Computed values

Task: estimate the HSE06 result for AlIrO8Ta2 [#3].
Answer: atomic volume 11 Å³ per atom

Q: What does SCAN+rVV10 give for CdS2Zn [#160]?
A: The atomic volume is 22 Å³ per atom.

Q: What does HISS give for MnTa2 [#140] (remark: doubtful)?
A: The atomic volume is 17 Å³ per atom.

Q: What does r2SCAN give for V5Ru6Sb [C2/m]?
A: The atomic volume is 14 Å³ per atom.

Q: What does r2SCAN give for As5BGa2In2 [#160] (-1.5% biaxial strain in the (0001) plane)?
A: The atomic volume is 23 Å³ per atom.

Task: estimate the PET-MAD-S 1.6 (machine-learned potential) result for C6PbSi5 [#157].
Answer: atomic volume 11 Å³ per atom

Task: estimate the r2SCAN+rVV10 result for Ba2S2SiTe2 [#11].
Answer: atomic volume 31 Å³ per atom

Q: What does PET-OMAD-S+D3(BJ) (machine-learned potential) give for H2Sr2Te [#139]?
A: The atomic volume is 20 Å³ per atom.

Q: What does PBEsol give for Ga3P2As [Immm]?
A: The atomic volume is 17 Å³ per atom.

Experimentally, HfRu (Pm-3m) has a volume of 16.77 Å³/atom (diffraction).
Task: estimate the r2SCAN result for HfRu [#227].
Answer: atomic volume 17 Å³ per atom

Task: estimate the r2SCAN result for ZrGa2Ge [I-4m2].
Answer: atomic volume 17 Å³ per atom

As measured, unstrained MoN4Zn3 (Pmn21) has a volume of 12.33 Å³/atom (295 K, diffraction).
Task: estimate the r2SCAN result for wurtzite-derived MoN4Zn3 (-2% biaxial strain in the (001) plane).
Answer: atomic volume 12 Å³ per atom

Task: estimate the r2SCAN result for FeS4V2 [#12].
Answer: atomic volume 17 Å³ per atom

Task: estimate the PBEsol result for In4N3P [#6].
Answer: atomic volume 18 Å³ per atom

Task: estimate the r2SCAN result for SrIn [Fdd2].
Answer: atomic volume 34 Å³ per atom

Task: estimate the r2SCAN result for Y2Ga9Al [P4/mmm].
Answer: atomic volume 19 Å³ per atom